First-principles data

With r2SCAN+rVV10, we obtain for monoclinic C10H8F6N8O (#9) an atomic volume of 9.9 A^3/atom.

With DFT (r2SCAN), we obtain for orthorhombic intermetallic BaIn2Al (#63) an atomic volume of 29.6 A^3/atom.

Calculations on orthorhombic Ga5N2P2As (#22) with DFT (r2SCAN) yield an atomic volume of 16.7 A^3/atom.

With hybrid DFT (HSE06), we obtain for hexagonal Sc2SbP (#194) an atomic volume of 21.9 A^3/atom.

Calculations on hexagonal zirconium nickel phosphide (Zr6Ni20P13) (#174) with DFT (r2SCAN) yield an atomic volume of 12.4 A^3/atom. In the lab, it shows a volume of 12.54 Å³/atom (diffraction).

With SOGGA, we obtain for tetragonal Sn2GeSi (#115) (P = 4 GPa) an atomic volume of 25.8 A^3/atom.

Calculations on tetragonal SiGe4C3 (#121) (biaxial ε∥ = +3%, (100) plane) with GFN1-xTB (tight binding) yield an atomic volume of 15.6 A^3/atom.

Calculations on Ca4HfO6 (R-3c) with DFT (r2SCAN) yield an atomic volume of 13.6 A^3/atom.

With DFT (r2SCAN), we obtain for tetragonal intermetallic Y3NiRh2 (#123) an atomic volume of 19.7 A^3/atom.

Calculations on trigonal rubidium potassium niobium oxide (Rb2KNb3O9) (#156) (P = 3 GPa) with DFT (r2SCAN) yield an atomic volume of 13.1 A^3/atom.

Calculations on tetragonal strontium ruthenium rhodium boride (SrRuRhB2) (#119) with DFT (r2SCAN) yield an atomic volume of 16.5 A^3/atom.

With DFT (r2SCAN), we obtain for cubic rubidium chromium telluride (Rb3CrTe4) (#217) (biaxial ε∥ = -1%, (001) plane) an atomic volume of 41.3 A^3/atom.